First-principles data

When hexagonal PdTiGe [P-6m2] is calculated with DFT (LDA) (remark: doubtful), the mean Fermi speed is 2.925 10⁵ m/s.
We ran r²SCAN+rVV10 on Tl2SrThCl8 [Pmmm] and found that its Vzz at the Th nucleus is -16.9 ×10²¹ V/m², its electric field gradient asymmetry η at the thorium nucleus is 0.65, its absolute value of eQV_zz/h at the thorium nucleus is 1268 MHz and its highest Th NQR frequency is 356 MHz.
When NiPt5Cu4Ga2 [C2/m] is calculated with HSEsol, the volume is 13.1 Å³/atom.
When electron transport in orthorhombic Ag₂Si₂O₅ [Pbcn] is calculated with HSE06 with spin–orbit coupling, the peak thermoelectric power factor per relaxation time at 300 K is 3.2 ×10¹⁰ W/(m K² s), the peak thermoelectric power factor per relaxation time at 600 K is 8.5 ×10¹⁰ W/(m K² s) and the peak thermoelectric power factor per relaxation time at 900 K is 15 ×10¹⁰ W/(m K² s).
When monoclinic In₂Pt₂Pd₃ [C2/m] is calculated with DFT (r2SCAN), the electron occupation of the 5p subshell per indium atom is 2.0 and the barycentre of the filled part of the In 5p band referenced to the Fermi energy is -4.05 eV.
We ran DFT (r2SCAN) on MgZnO2 [P-3m1] (+0.5% uniaxial strain along [0001]) and found that its computed minimum direct band gap is 2.566 eV. Experimentally, MgZnO2 (alloy, P63mc) has a band gap of 4.5 eV (film).
We ran HISS on Zr4GeSi [I422] (-3% biaxial strain in the (100) plane) (remark: without LO-TO splitting) and found that its highest optical phonon frequency at Γ is 352 cm⁻¹.
When tetragonal IrNi₈ [I4/mmm] is calculated with DFT (r2SCAN), the reflectance at a wavelength of 450 nm is 69 %, the reflectance at a wavelength of 550 nm is 67 %, the reflectance at a wavelength of 633 nm is 70 % and the reflectance at a wavelength of 650 nm is 70 %.
When trigonal Y₂Cs₂S₃Te(11-20) surface [P3m1] (6.2-Å-thick slab) is calculated with r²SCAN+D3(BJ), the surface ionization potential (IP) is 3.82 eV.
When HoAsO4 [I41/amd] is calculated with DFT (r2SCAN) (remark: without LO-TO splitting), the highest optical phonon frequency at Γ is 893 cm⁻¹. In experiments on HoAsO4 (I41/amd), the highest zone-centre phonon is 895 cm⁻¹ (polarised Raman).
When orthorhombic Ti₂PtBa₄O₁₀ [Cmce] is calculated with DFT (r2SCAN), the effective hole mass parallel to a is 1.9 m0, the mh* along c is 15 m0 and the hole effective mass along b is 15 m0.
We ran DFT (r2SCAN) on orthorhombic Zn₂Cu₂Ti [Immm] and found that its total magnetic moment per atom is 0.00 μB/atom.